Simulation summary

When trigonal cesium lithium niobium fluoride (CsLiNbF6) in P312, No. 149 is calculated with HSE06, the largest magnitude of the magnetisation integrated over one Nb-centred atomic sphere is 0.50 μ_B.
When monoclinic lithium cobalt ruthenium oxide (Li4CoRuO6) in C2, No. 5 is calculated with HSE06, the largest magnitude of the magnetisation integrated over one Ru-centred atomic sphere is 1.66 μ_B and the largest magnitude of the magnetisation integrated over one O-centred atomic sphere is 0.12 μ_B.
We ran HSE06 on rhombohedral cesium potassium vanadium fluoride (Cs2KVF6) in R-3m, No. 166 and found that its largest magnitude of the magnetisation integrated over one V-centred atomic sphere is 1.55 μ_B.
We ran HSE06 on monoclinic Ac2HgIO8 in C2/m, No. 12 and found that its largest magnitude of the magnetisation integrated over one O-centred atomic sphere is 0.15 μ_B.
When rhombohedral cadmium iridium fluoride (CdIrF6) in R-3, No. 148 is calculated with HSE06, the largest magnitude of the magnetisation integrated over one Ir-centred atomic sphere is 0.55 μ_B.
When LiCeZr2N4 in Cmcm is calculated with HSE06, the largest magnitude of the magnetisation integrated over one Ce-centred atomic sphere is 0.89 μ_B.
We ran HSE06 on Cu3ZnF8 in P1 and found that its largest magnitude of the magnetisation integrated over one Cu-centred atomic sphere is 0.83 μ_B.
When cubic barium lanthanum iron oxide (Ba2LaFeO6) in Fm-3m, No. 225 is calculated with HSE06, the largest magnitude of the magnetisation integrated over one Fe-centred atomic sphere is 2.81 μ_B.
We ran HSE06 on KNiAsCl6 in P312 and found that its largest magnitude of the magnetisation integrated over one Ni-centred atomic sphere is 1.70 μ_B.
We ran HSE06 on monoclinic cesium lanthanum copper oxide (CsLaCuO3) in C2/m, No. 12 and found that its largest magnitude of the magnetisation integrated over one Cu-centred atomic sphere is 0.63 μ_B.
We ran HSE06 on orthorhombic Sr2CrO4Cl in Pbcm, No. 57 and found that its largest magnitude of the magnetisation integrated over one Cr-centred atomic sphere is 0.77 μ_B.
When NiPd2F9 in P321 is calculated with HSE06, the largest magnitude of the magnetisation integrated over one Ni-centred atomic sphere is 1.76 μ_B and the largest magnitude of the magnetisation integrated over one Pd-centred atomic sphere is 0.33 μ_B.
We ran HSE06 on orthorhombic copper nickel fluoride (Cu2NiF5) in Cmcm, No. 63 and found that its largest magnitude of the magnetisation integrated over one Ni-centred atomic sphere is 1.74 μ_B and its largest magnitude of the magnetisation integrated over one Cu-centred atomic sphere is 0.43 μ_B.
When triclinic barium platinum oxide (Ba2Pt7O18) in P-1, No. 2 is calculated with HSE06, the largest magnitude of the magnetisation integrated over one O-centred atomic sphere is 0.54 μ_B and the largest magnitude of the magnetisation integrated over one Pt-centred atomic sphere is 0.30 μ_B.
We ran HSE06 on monoclinic thallium copper aluminum fluoride (TlCuAlF6) in C2, No. 5 and found that its largest magnitude of the magnetisation integrated over one Cu-centred atomic sphere is 0.83 μ_B.
We ran HSE06 on rhombohedral barium protactinium oxide (BaPa4O10) in R-3m, No. 166 and found that its largest magnitude of the magnetisation integrated over one Pa-centred atomic sphere is 0.77 μ_B.
When Sr2Cr2O5N in P4/mmm is calculated with HSE06, the largest magnitude of the magnetisation integrated over one Cr-centred atomic sphere is 1.69 μ_B, the largest magnitude of the magnetisation integrated over one N-centred atomic sphere is 0.75 μ_B and the largest magnitude of the magnetisation integrated over one O-centred atomic sphere is 0.17 μ_B.
We ran HSE06 on Ca3Co2O6 in C2/c and found that its largest magnitude of the magnetisation integrated over one Co-centred atomic sphere is 3.03 μ_B and its largest magnitude of the magnetisation integrated over one O-centred atomic sphere is 0.15 μ_B. In experiments on Ca3Co2O6 (trigonal, R-3c), the ordered moment is 5.25 μB (single crystal, for Co, magnetometry).
When monoclinic sodium thallium iron bromide (NaTlFeBr5) in C2/c, No. 15 is calculated with HSE06, the largest magnitude of the magnetisation integrated over one Fe-centred atomic sphere is 3.93 μ_B and the largest magnitude of the magnetisation integrated over one Br-centred atomic sphere is 0.14 μ_B.
When monoclinic cesium nickel protactinium sulfide (Cs2Ni2PaS4) in C2/m, No. 12 is calculated with HSE06, the largest magnitude of the magnetisation integrated over one Ni-centred atomic sphere is 0.62 μ_B.
When monoclinic MoO2F in Cm, No. 8 is calculated with HSE06, the largest magnitude of the magnetisation integrated over one Mo-centred atomic sphere is 0.55 μ_B.
When trigonal protactinium niobium vanadium oxide (PaNbVO6) in P-31c, No. 163 is calculated with HSE06, the largest magnitude of the magnetisation integrated over one V-centred atomic sphere is 2.05 μ_B and the largest magnitude of the magnetisation integrated over one Pa-centred atomic sphere is 0.11 μ_B.
When rhombohedral rubidium cobalt rhodium chloride (RbCo2RhCl8) in R-3, No. 148 is calculated with HSE06, the largest magnitude of the magnetisation integrated over one Co-centred atomic sphere is 2.56 μ_B.
We ran HSE06 on Sr2MnSnO6 in P4/mmm and found that its largest magnitude of the magnetisation integrated over one Mn-centred atomic sphere is 2.59 μ_B.